Formula, Space group, System, experiment, Method, Remark, Result
orthorhombic BiLa₃Te₂, No. 65, -, -, r2SCAN meta-GGA, -, formation energy per atom -1.7 eV atom⁻¹
orthorhombic N₁₂Rb₂Zn, No. 29, -, -, r2SCAN meta-GGA, -, energy above the convex hull 173 meV per atom; E_coh per atom 3.96 eV atom⁻¹; density 2.70 g/cm3
Fe(100) grown on BaSrTi₂O₆(110) [perovskite (100)], -, -, -, r²SCAN+rVV10, this method failed a lab check: work of separation, work of separation 2.83 J m-2
trigonal S₆Se₂VW₃, No. 156, -, -, optB88-vdW, -, DOS within ~0.4 eV of E_F 0.150 states/eV per atom; spin polarisation near the Fermi level -24.16 %; maximum spin magnetic moment on a single atom 0.808 μ_B
Bi2GeO5, Cmc21, "(110) surface, ending in Bi over O and O", -, r2SCAN meta-GGA, -, "shift of the outer Bi atoms toward the vacuum, relative to the slab midplane 0.12 angstrom"
orthorhombic AsIrS, No. 29, evaluated at temperature T = 600 K, -, r2SCAN meta-GGA, -, phonon thermal conductivity 16 W/mK; k_L (no isotope scattering) 16 W/mK; lattice thermal conductivity at a grain size of 100 nm 8.8 W/mK; thermal diffusivity due to phonons 6.6 mm²/s; C_V/V 2.45 MJ/(m³ K); heat-capacity-weighted mean anharmonic linewidth relative to frequency (%) 0.50
monoclinic GeMnTe₄, No. 12, -, -, rVV10, -, bulk modulus B 41 GPa
rhombohedral O₃Sn₂, No. 148, -, -, HSE06 hybrid DFT, -, calculated bandgap energy 3.5 eV
(001) tetragonal Ta₃Zn surface, No. 129, -, -, r2SCAN meta-GGA, -, surface energy σ 1.2 J m-2
cubic NTi₃V₃, No. 227, -, -, r2SCAN meta-GGA, -, absorptive part of the interband relative permittivity at 0.5 eV 104; absorptive part of the interband relative permittivity at 0.75 eV 69; absorptive part of the interband relative permittivity at 1 eV 52; absorptive part of the interband relative permittivity at 1.25 eV 30; absorptive part of the interband relative permittivity at 1.5 eV 28; absorptive part of the interband relative permittivity at 2 eV 32
hexagonal AuC₃Sc₄, No. 194, -, -, r2SCAN meta-GGA, -, absorptive part of the interband relative permittivity at 3 eV 6.4; absorptive part of the interband relative permittivity at 5 eV 5.2
tetragonal ordered ZnTe₀.₂Se₀.₈, No. 119, "Li dopant on a Zn site, Wyckoff 4e, fractional coordinates (0, 0, 0.4), defect formation energy minimized over allowed chemical potentials", -, r²SCAN with HSE06 band edges, -, "defect formation energy ΔH_D,q (q = 0, E_F = E_V) 0.98 eV; defect formation energy ΔH_D,q (q = -1, E_F = E_V) 1.07 eV"
film of Ni₃Zn on HfSiO₄, -, -, -, r²SCAN with HSE06 band edges, a learned potential made the glass; doubtful, E_F − E_v at the interface 4.429 eV
(001) monoclinic F₇Nb₂₂S₃₆ surface, No. 8, -, -, r²SCAN+rVV10, -, surface energy σ 0.0 J m-2
tetragonal AsGaO₄, No. 113, -, "AsGaO4 (P3121): volume 13.63 Å³/atom (293 K, diffraction)", r2SCAN meta-GGA, -, mean atomic volume 9 A^3/atom
orthorhombic C₈H₁₂N₂S₂Zn₂, No. 36, -, -, r²SCAN+rVV10, -, energy separation between the two highest valence bands 0.00 eV